r2SCAN meta-GGA run on Ba2Pd3PtIn4 (P-4m2) finished: atomic volume = 24.7 Å^3/atom
r2SCAN+rVV10 run on PrSm₃S₆ (P2₁/m, no. 11) finished: atomic volume = 24.8 Å^3/atom
r2SCAN+rVV10 run on BiAlSe2 (R-3m) finished: atomic volume = 24.8 Å^3/atom
HSE06 hybrid DFT run on ordered Sn₀.₂₅Si₀.₇₅ (Pmmn, no. 59) finished: atomic volume = 23.3 Å^3/atom
r2SCAN+U run on CoGaF5 (C2/c) finished: atomic volume = 12.1 Å^3/atom
MACE-MPA-0+D3(BJ) (machine-learned potential) run on PbCl4 (C2/c), at 3 GPa finished: atomic volume = 25.8 Å^3/atom; vs experiment: PbCl4 (C2/c) at ambient pressure: volume = 30.40 Å³/atom (150 K, diffraction)
HSE06 hybrid DFT run on MgGeBi2 (I-42d) finished: atomic volume = 34.2 Å^3/atom
r2SCAN+U run on Mg6ZnCrO8 (P4/mmm) finished: atomic volume = 9.5 Å^3/atom
r2SCAN+rVV10 run on CsSr₂As (R3̄m, no. 166) finished: atomic volume = 55.0 Å^3/atom
HSE06 hybrid DFT run on La₂TiNbGe₂ (P4̄m2, no. 115), +2% equibiaxial strain in (001) finished: atomic volume = 24.4 Å^3/atom
PET-MAD-S 1.6 (machine-learned potential) run on ordered Cd₀.₇₅Hg₀.₂₅S₀.₂₅Se₀.₇₅ (P3m1, no. 156) finished: atomic volume = 28.2 Å^3/atom
r2SCAN meta-GGA run on Sr₃La₂PuN₆ (C2/m, no. 12) finished: atomic volume = 17.6 Å^3/atom